crystal  symmetry  system  theory  remark  result  measured
tetragonal MgNa2SiS4  I-42m  -  HSE06  -  crystal density 2.317 g/cm^3; average nearest-neighbor distance ⟨d_NN⟩ 2.394 angstrom; lattice constant a 7.211 angstrom; c 6.249 angstrom; average S-site bond length (first coordination sphere) 2.138 angstrom  -
orthorhombic OsAsSb  Pmn2_1  -  LDA  doubtful: it includes the strain energy of another functional's geometry  formation energy per atom -0.1 eV per atom  -
tetragonal ordered Mg0.5Zn0.5Pd  P4/mmm  P4/mmm ordered phase, 33% dissimilar pairs  r2SCAN  -  crystal density 8.510 g/cm^3; average nearest-neighbor distance ⟨d_NN⟩ 2.654 angstrom  -
tetragonal BeZn3Te4  I-42m  -  r2SCAN+rVV10  -  conduction-band effective mass parallel to the ab plane 0.27 m_e; electron effective mass along [001] 0.28 m_e  -
hexagonal ZnCaGe  P-6m2  -  HSE06 + spin-orbit coupling  -  Seebeck coefficient α at room temperature without doping -13 μV/K; Seebeck coefficient α at 600 K without doping -10 μV/K  -
tetragonal ordered Mg0.25Hg0.75S  P-4m2  -  PBEsol  -  softest optical mode frequency at q = 0 (negative if unstable) 23.12 cm-1  -
cubic Cr4MoSc  F-43m  -  r2SCAN  -  scandium 3d density of states at the Fermi energy per eV per scandium atom 0.26; molybdenum 4d density of states at the Fermi energy per eV per molybdenum atom 0.39; chromium 3d density of states at the Fermi energy per eV per chromium atom 0.62  -
benjaminite (Bi7Ag3S12)  -  -  r2SCAN+rVV10  -  modulus of rigidity 20 GPa; elastic modulus 53 GPa  -
rhombohedral Y2PTe  R3m  lanthanum dopant on an yttrium site (3-fold site), 1 in every 14 substituted  HSEsol  -  electronic DOS in a window of about ±0.4 eV centered on the Fermi energy 0.375 states/eV per atom  -
β-Y2Si2O7  C2/m  -  r2SCAN  -  lattice constant a 6.884 angstrom; unit-cell parameter b 8.991 angstrom; c 4.733 angstrom; crystal density 4.007 g/cm^3; average nearest-neighbor distance ⟨d_NN⟩ 1.740 angstrom; conventional unit cell angle β 101.8 degrees  a = 6.873, b = 8.97, c = 4.718 Å (298 K, on the paper's own axes), density 4.05 g/cm³ (keiviite, monoclinic, thortveitite group)
hexagonal SnAgLa3Se7  P6_3  -  r2SCAN  -  average electronic dielectric constant 8.10; orientationally averaged static dielectric constant ε(0) 16.7; mean polar phonon frequency 22 meV; average phonon energy 15 meV  -
Ag16Sn7ReTe8S16  Fmm2  (100) surface  r2SCAN+rVV10  -  γ_surf 0.6 J m-2  -
tetragonal Cu4FeS4  I-42m  uniaxial strain ε = +3% along [001]  MACE-MPA-0 (machine-learned potential)  -  softest optical mode frequency at q = 0 (negative if unstable) 85.43 cm-1  -
hexagonal AuLaCa  P-62m  -  r2SCAN  -  total m_s (with SOC) 0.00 μB per formula unit  -
tetragonal FeHgBr4  P-42c  -  HSE06  -  magnitude of the largest Fe magnetic moment within atomic spheres 3.56 μB  -
a-Hf18.18La18.18O63.64  -  molybdenum dopant on a hafnium site  HSE06  this method missed its lab check; a learned potential made the glass  standard deviation over sites of the vertical charge transition level above the VBM, charge +2 to +1 0.21 eV; standard deviation over sites of the vertical charge transition level above the VBM, charge +1 to +2 0.16 eV; standard deviation over sites of the vertical charge transition level above the VBM, charge +1 to 0 0.35 eV; standard deviation over sites of the vertical charge transition level above the VBM, charge 0 to +1 0.24 eV; standard deviation over sites of the vertical charge transition level above the VBM, charge 0 to -1 0.27 eV; standard deviation over sites of the vertical charge transition level above the VBM, charge -1 to 0 0.28 eV  -
orthorhombic Cr2PrB6  Immm  -  r2SCAN  -  average net Bader charge per Pr atom 1.54 e; average net Bader charge per Cr atom 0.97 e; average net Bader charge per B atom -0.58 e  -
quartz (silica)  P3_221  nitrogen dopant on an oxygen site paired with a copper interstitial defect  r2SCAN  -  E_b (positive means attraction) for (N_O–Cu_i)^{+2} from N_O^{0} + Cu_i^{+2} 0.96 eV; E_b (positive means attraction) for (N_O–Cu_i)^{+1} from N_O^{0} + Cu_i^{+1} 1.58 eV; E_b (positive means attraction) for (N_O–Cu_i)^{0} from N_O^{-1} + Cu_i^{+1} 2.32 eV  -
delta-MoN  P63mc  -  optB88-vdW  -  magnetic moment per atom 0.0 Bohr magnetons per atom  -
orthorhombic LuCsF4  Cmcm  -  r2SCAN shifted to the HSE06 gap  -  zero-frequency electronic refractive index 1.44; high-frequency dielectric constant ε_∞ 2.07; index of refraction at 589 nm 1.45; long-wavelength Δn 0.014; birefringence (λ = 589 nm) 0.015; V-number 97  -
tetragonal MgY2La3  P4/mmm  -  r2SCAN  -  Re(ε) at 633 nm -5.9; imaginary part of the dielectric function at 633 nm 19  -
monoclinic AlGa3Zr3  C2/m  -  r2SCAN  -  ħω_p (intraband, unscreened) 2.42 eV; minimum Drude plasma frequency over polarization directions 2.16 eV; ħω of the lowest plasmon 15.95 eV; solar energy absorption of an opaque layer 47 %; visible light transmittance of a 10 nm film 26 %; hyperbolic bandwidth 0.00 eV  -
cubic BeSe(110) on cubic Bi4Ge3O12(110)  -  -  r2SCAN+rVV10  -  ideal work of separation (W_sep) 1.14 J m-2; minimum atom–atom distance between film and substrate 1.53 angstrom; interface dipole 0.84 eV  -
RuAl(110)/Mo2N(100)  -  -  r2SCAN+rVV10  this method failed its lab check  separation work 3.89 J m-2; metal–substrate work of adhesion W_a (not exceeding 2σ_metal) 3.89 J m-2; wetting angle θ 64 degrees  -